DFT results

crystal & symmetry & system & functional & remark & result & experimental value \\
\hline
AgO6RhTe & No. 163 & - & r2SCAN meta-GGA & - & C_v(50 K) 30.6 J/(mol K); C_v(100 K) 72.0 J/(mol K); C_v(200 K) 135.9 J/(mol K); C_v(298 K) 171.9 J/(mol K); C_v(600 K) 207.9 J/(mol K); C_v(1000 K) 218.7 J/(mol K) & - \\
LiSb3Ti2 & No. 115 & - & PBEsol+DMFT & - & Sommerfeld parameter γ 14.898 mJ/(mol K²) & - \\
FeInZr2 & No. 123 & - & r2SCAN meta-GGA & - & energy above the convex hull 86 meV per atom; cohesive energy E_c 4.84 eV per atom; electronic DOS g(E_F) 0.42 per eV per atom; unenhanced Sommerfeld coefficient γ 3.96 mJ/(mol K²); crystal density 7.51 g cm⁻³ & - \\
double perovskite BiNdO6Sr2 & - & - & r2SCAN meta-GGA & - & vibrational entropy at 50 K 23 J/(mol K); vibrational entropy at 100 K 77 J/(mol K); vibrational entropy at 200 K 178 J/(mol K); vibrational entropy at 298 K 257 J/(mol K); vibrational entropy at 600 K 415 J/(mol K); vibrational entropy at 1000 K 539 J/(mol K) & - \\
AuSb3 & R-3m & - & r2SCAN+rVV10 & - & energy above the convex hull 43 meV per atom; cohesive energy E_c 3.05 eV per atom; electronic DOS g(E_F) 0.45 per eV per atom; unenhanced Sommerfeld coefficient γ 4.28 mJ/(mol K²); crystal density 9.15 g cm⁻³; energy of formation including the spin-orbit interaction 0.000 eV per atom & - \\
cotunnite-type Br2Pb & - & at 4 GPa & DFT (PBEsol) & - & lowest zone-center optical phonon frequency (negative if imaginary) 28.91 cm⁻¹; directionally averaged linear coefficient of thermal expansion (CTE) at room temperature 16.51 ppm/K; Grüneisen coefficient at a temperature of 300 K 1.613; C_p at room temperature 75.15 J/(mol K); S_298.15 144.30 J/(mol K) & Br2Pb (Pnma) at ambient pressure: heat capacity 80.12 J/(mol K) (298 K), standard entropy 161.5 J/(mol K) (298.15 K, evaluated compilation) \\
Pd2SiSr2 & No. 15 & - & r2SCAN meta-GGA & - & energy above the convex hull 51 meV per atom; cohesive energy E_c 3.99 eV per atom; electronic DOS g(E_F) 0.54 per eV per atom; unenhanced Sommerfeld coefficient γ 6.40 mJ/(mol K²); crystal density 5.88 g cm⁻³ & - \\
Al2Au2Sm & No. 129 & - & r2SCAN meta-GGA & 4f levels left out & energy above the convex hull 0.0 meV per atom; electronic DOS g(E_F) 0.43 per eV per atom; unenhanced Sommerfeld coefficient γ 5.05 mJ/(mol K²); crystal density 10.02 g cm⁻³; energy of formation including the spin-orbit interaction -0.818 eV per atom & - \\